The ionization potential of the silver atom is 7.58 eV. The element cadmium has an ionization potential of 8.99 eV. The element indium has an ionization potential of 5.79 eV. Tables give the ionization potential of tin as 7.34 eV.